First-principles data

| crystal | symmetry | case | measured | functional | remark | volume [Å³/atom] |
|---|---|---|---|---|---|---|
| C18H4Cl4As4S4 | P-1 | +1.5% uniaxial strain along [001] | - | r²SCAN+D4 | - | 16.1 |
| cubic ordered TaW0.5Mo0.5 | F-43m | - | - | TM | - | 16.6 |
| tetragonal V3Si | P4/mmm | - | V3Si (Pm-3n): volume = 13.30 Å³/atom (diffraction) | HSE06 | - | 12.8 |
| Ca2AuP | Fm-3m | - | - | PBEsol | - | 21.8 |
| Ba2SnGe | Amm2 | - | - | optB88-vdW | - | 37.8 |
| V5Ru6Si | P2/m | - | - | r²SCAN | - | 13.2 |
| monoclinic ordered Sn1.5SiGe0.5N4 | Cm | - | - | r²SCAN+D3(BJ) | - | 10.9 |
| triclinic Mg2Zn4Se3S2Te | P1 | - | - | r²SCANh+SOC | - | 23.6 |
| Sc1.25Ti3.75Si3 | P63/mcm | statistically disordered mixed crystal | - | r²SCAN | - | 16.3 |
| orthorhombic SrScZn4 | Pmmm | - | - | HSE06 | - | 20.8 |
| Y3.833Sc2.167WO12 | R-3 | statistically disordered mixed crystal | - | r²SCAN | - | 12.8 |
| TiMnFeGa | P-43m | - | - | r²SCAN | doubtful | 13.7 |
| La2Pd4Sn3Si | P-4m2 | - | - | r²SCAN | - | 21.7 |
| rhombohedral ordered Ba0.2Ca0.8 | R-3m | - | - | r²SCAN | - | 47.0 |
| Ti2Co3Si | R-3m | - | - | r²SCAN | - | 12.1 |
| La2Zn2Cu | C2/m | - | - | PBEsol | - | 22.2 |
| tetragonal MoIr3Pt4 | I4/mmm | - | - | LAK | - | 15.4 |
| Na2Ga2SSe3 | R3m | - | - | LDA | - | 23.9 |
| Bi2SnS4 | Pnma | - | - | r²SCAN | - | 27.0 |
| tetragonal NbRhAl5 | P4/mmm | - | - | PBEsol | - | 16.0 |
| monoclinic IrSbAs | P21/c | - | - | r²SCAN+rVV10 | - | 19.8 |
| monoclinic ThZr2Se3S3 | C2/m | - | - | r²SCAN+rVV10 | - | 25.3 |
| rhombohedral GdScO2 | R-3m | at 4 GPa | - | PBEsol | - | 16.4 |
| Ba2CdF6 | I4/mmm | - | - | PET-MAD-S 1.6 (machine-learned potential) | - | 16.6 |